compound	space group	case	measured	method	remark	result
BaCuZnSn2	I-4m2	119Sn Mössbauer spectrum	-	r²SCAN	-	Sn isomer shift δ (vs. CaSnO$_{3}$ or SnO$_{2}$) 1.94 mm/s; electric quadrupole splitting at the tin nucleus -0.92 mm/s; Sn-site V$_{zz}$ 10.9 ×10²¹ V/m²; asymmetry parameter of the electric field gradient at Sn 0.31
Ga4AlN5	I-4	-	-	PBEsol	-	formation energy from the elements -0.76 eV atom⁻¹
In$_{4}$Al$_{2}$N$_{3}$As$_{3}$	P3m1, trigonal	under 6 GPa pressure	-	r²SCAN	-	length of lattice vector a 3.700 Å; c lattice constant 18.72 Å; crystallographic density D$_{x}$ 5.834 g/cm^3; average nearest-neighbour interatomic distance 2.183 Å; shortest N–neighbor distance in the first coordination shell 1.830 Å; longest N bond length in the first coordination shell 2.214 Å
Sr$_{3}$SiO$_{5}$(101)/c-BN(110) interface	-	-	-	r²SCAN+rVV10	-	work of separation per unit area 1.53 J m-2; shortest nearest-neighbor distance across the interface 1.42 Å; interface dipole (ID) -2.28 eV
Au$_{4}$ZnIn	Imma, orthorhombic	-	-	r²SCAN	-	Fermi-level DOS projected onto Au 5d orbitals (per eV per Au atom) 0.077; Fermi-level DOS projected onto Zn 3d orbitals (per eV per Zn atom) 0.006; Fermi-level DOS projected onto In 5s orbitals (per eV per In atom) 0.12; Fermi-level DOS projected onto In 5p orbitals (per eV per In atom) 0.34
KBi$_{2}$CuS$_{4}$	Cmc2$_{1}$, orthorhombic	-	-	r²SCAN	-	powder d$_{eff}$ 50.7 pm/V; d$_{max}$ for E(2ω) ∥ E(ω) 118 pm/V; Miller's rule coefficient Δ 0.072 pm/V
WPtCu(1 0 0)	P4/nmm, tetragonal	thickness t = 6.9 Å	-	HSE06	doubtful: it includes the strain energy of another functional's geometry	surface formation energy 2.65 J m-2
MgLaPt$_{4}$Al$_{2}$	R$\bar{3}$m, rhombohedral	Cd$_{\mathrm{Al}}$, substituted fraction x = 1/8	-	r²SCAN	-	length of lattice vector a 4.320 Å; c lattice constant 26.83 Å; doped-site bond distance d$_{avg}$, averaged over the 10 nearest neighbours 2.901 Å; relative variation of the volume per atom 1.107 %
Sr$_{2}$AuRhO$_{6}$	C2/m, monoclinic	-	-	r²SCAN	-	K$_{0}$ 116 GPa
CuSe2	I-42m	no spin	CuSe2 (Pnnm): volume 20.40 Å³/atom (diffraction)	r²SCAN+rVV10	-	average volume per atom 22.8 Å³/atom
Pmmn Cu3Ge(100) on Fm-3m K2Se(111)	-	-	-	r²SCAN+rVV10	this method failed a lab check: work of separation	work of separation per unit area 0.37 J m-2
Te$_{2}$O$_{3}$F$_{2}$	P$\bar{1}$, triclinic	S$_{\mathrm{F}}$, 2i site, fractional coordinates 0.18, 0.46, 0.71, growth regime where this defect forms most readily	-	r²SCAN+rVV10 with HSE06 band edges	further charges may be stable	E$_{f}$(q = +3, E$_{F}$ = E$_{VBM}$) -1.89 eV; E$_{f}$(q = 0, E$_{F}$ = E$_{VBM}$) 2.44 eV; E$_{f}$(q = -1, E$_{F}$ = E$_{VBM}$) 4.23 eV
YbTe$_{3}$O$_{8}$	P$\bar{1}$, triclinic	-	-	r²SCAN	-	average volume per atom 13.4 Å³/atom
MnNi$_{6}$Ga	P4/mmm, tetragonal	-	-	PBEsol	-	lowest optical-branch frequency at the BZ center (negative for an imaginary mode) 152.9 cm-1
BaSrAg$_{2}$Se$_{2}$F$_{2}$	P4mm, tetragonal	conduction-band electrons	-	HSE06 with spin–orbit coupling	-	Seebeck coefficient S at T = 300 K and doping concentration 1e+18 cm⁻³ -344 μV/K; Seebeck coefficient S at T = 300 K and doping concentration 1e+19 cm⁻³ -161 μV/K; Seebeck coefficient S at T = 300 K and doping concentration 1e+20 cm⁻³ -46 μV/K
Li$_{4}$CdO$_{3}$	R$\bar{3}$m, rhombohedral	-	-	HSE06	-	calculated energy gap 4.13 eV
YPtZn	P-62m	-	-	r²SCAN	-	ε″ (interband, 3 eV) 10; ε″ (interband, 5 eV) 5.9
RhSbAs	P2$_{1}$/c, monoclinic	conduction-band electrons	-	r²SCAN with spin–orbit coupling	The undoped crystal's own electrons and holes change the coefficient by 10 μV/K or more up to 10¹⁹ per cm³ at 600 K and up to 10²⁰ at 900 K, and the second set's often at heavier doping and lower temperature too. Those values, of which some even have their sign reversed, hang on the gap, and on giving electrons and holes the same relaxation time. r2SCAN usually makes a gap too narrow. HSE06 gives these bands a gap of 0.59 eV	maximum power factor divided by relaxation time at 300 K 20 ×10¹⁰ W/(m K² s); maximum power factor divided by relaxation time at 600 K 57 ×10¹⁰ W/(m K² s); maximum power factor divided by relaxation time at 900 K 89 ×10¹⁰ W/(m K² s)
TaAuPtNi	I-4m2	on the lattice of TaIrPtNi	-	PBEsol	-	magnetization M 0.00 μ_B/atom
YBi$_{3}$O$_{6}$	R$\bar{3}$, rhombohedral	-	-	r²SCAN	-	Bi–O nearest-neighbor distance 2.12 Å; Y–O nearest-neighbor distance 2.26 Å
Cu2ZnSi	R3m	-	-	r²SCAN	-	lightness in the CIE L*a*b* color space 88; CIELAB a* (+ red, − green) -1; b* coordinate in CIELAB colour space 8; CIELAB chroma C* 8
YHfSbO$_{6}$	P312, trigonal	-	-	r²SCAN	-	average volume per atom 13.2 Å³/atom
RhPt$_{8}$	I4/mmm, tetragonal	-	-	r²SCAN	-	electronic density of states at the Fermi level N(E$_{F}$) 1.19 per eV per atom
FeGe$_{2}$O$_{4}$	P4$_{1}$22, tetragonal	-	-	r²SCAN+U	-	Fe-site V$_{zz}$ 10.7 ×10²¹ V/m²; asymmetry parameter of the electric field gradient at Fe 0.42